First-principles data

crystal & symmetry & functional & E$_g$ (r2SCAN+SOC) [eV] & lab value \\
\hline
HgBaBr$_6$ & P2/m & r2SCAN + SOC & 1.88 & - \\
BeNaAs & P6$_3$/mmc & r2SCAN + SOC & 1.57 & - \\
K$_2$BrClF$_8$ & Immm & r2SCAN + SOC & 3.57 & - \\
lanthanum orthoantimonate & C2/c & r2SCAN + SOC & 3.11 & - \\
Cr$_2$ScBi$_3$O$_{12}$ & C2/c & r2SCAN + SOC & 2.06 & - \\
Cd$_2$BaS$_3$ & Cmc2$_1$ & r2SCAN + SOC & 2.16 & - \\
cobalt phosphoselenide & P2$_1$/c & r2SCAN + SOC & 0.29 & - \\
triclinic tungsten(VI) oxide & P$\bar{1}$ & r2SCAN + SOC & 2.06 & band gap = 2.75 eV (triclinic delta) \\
SnCa$_3$Cl$_8$ & R$\bar{3}$m & r2SCAN + SOC & 3.72 & - \\
ordered Cs$_{0.5}$Rb$_{0.5}$S & Pnma & r2SCAN + SOC & 1.97 & - \\
PdSrF$_4$ & I4/mcm & r2SCAN + SOC & 1.65 & - \\
InHg$_2$NaBr$_4$ & P1 & r2SCAN + SOC & 2.54 & - \\
CeCs$_3$F$_7$ & Cm & r2SCAN + SOC & 3.21 & - \\
AgCsSeBr$_6$ & P312 & r2SCAN + SOC & 1.62 & - \\
SnRb$_2$Si$_3$O$_9$ & P6$_3$/m & r2SCAN + SOC & 4.86 & - \\
C$_{17}$H$_{13}$NO$_4$Ti & P2$_1$ & r2SCAN + SOC & 2.83 & - \\